Computed values

| formula | symmetry | method | volume [Å³/atom] | observed |
|---|---|---|---|---|
| Nb-Pb compound Nb10Pb7 | P-31m, no. 162 | r2SCAN+SOC | 21 | - |
| ordered Hg0.2Mg0.8S0.2Se0.8 | R3m, no. 160 | r2SCAN+rVV10 | 26 | - |
| ferrous sulfide | P2/c, no. 13 | r²SCAN | 20 | FeS (P-62c): volume 15.09 Å³/atom (diffraction) |
| NaCu2F6 | C2/m | r²SCAN | 12 | - |
| tolbachite (cupric chloride) | - | r2SCAN+rVV10 | 21 | volume 21.92 Å³/atom (diffraction) |
| titanium cobalt boride (TiCoB2) | P21/c, no. 14 | GGA-PBEsol | 9 | - |
| AgHI2 | Pccm | r2SCAN+rVV10 | 30 | - |
| barium magnesium copper phosphide (Ba3Mg2Cu2P4) | P-3m1, no. 164 | r²SCAN | 24 | - |